First-principles data

With HSE, we obtain for BaSbO3 (R-3) a volume of 15 Å³ per atom.
Calculations on TlCrHfSe4 (P2/m) with r²SCAN yield a volume of 28 Å³ per atom.
With r²SCAN, we obtain for CdSnP2 chalcopyrite a volume of 26 Å³ per atom.
Calculations on Rb2ZnTiO4 (C2221) with r²SCAN yield a volume of 18 Å³ per atom.
Calculations on hexagonal diamond Si with r²SCAN yield a volume of 20 Å³ per atom. Measurements on Si (Fd-3m) find a volume of 20.02 Å³/atom (298 K, diffraction).
With PET-MAD-S 1.6 (machine-learned potential), we obtain for half-Heusler LiZnN (under an applied pressure of 10 GPa) a volume of 9 Å³ per atom. In experiments on LiZnN (F-43m) at ambient pressure, the volume is 9.67 Å³/atom (diffraction).
With r2SCAN+rVV10, we obtain for K3BP2 (Immm) a volume of 29 Å³ per atom. When K3BP2 (C2/c) is measured, the volume is 29.20 Å³/atom (diffraction).
With r²SCAN, we obtain for Na6P4O10·4H2O (P-1) a volume of 11 Å³ per atom.